We ran r²SCAN on Mn2Ga2Ge in #12 and found that its largest sphere-integrated spin magnetic moment is 3.06 μB. When CaCo3(P2O7)2 in #14 is calculated with r2SCAN+U, the largest sphere-integrated spin magnetic moment is 2.64 μB, the mean spin splitting ⟨ΔE_s⟩ of the filled bands (topmost 1 eV) is 0.014 eV, the average spin splitting in the lowest 1 eV of unoccupied states is 0.002 eV and the energy difference E_non-AM − E_AM between the most stable non-altermagnetic and altermagnetic orders is 1.1 meV per magnetic atom. We ran r²SCAN on Ba2LaRuO6 in #148 and found that its largest sphere-integrated spin magnetic moment is 1.61 μB. When Ba2LaRuO6 (P-1) is measured, the ordered moment is 1.96 μB (powder, for Ru, neutron diffraction). When ScFe4Ge2 in #136 is calculated with r²SCAN, the largest sphere-integrated spin magnetic moment is 2.60 μB and the energy difference E_non-AM − E_AM between the most stable non-altermagnetic and altermagnetic orders is -95 meV per magnetic atom.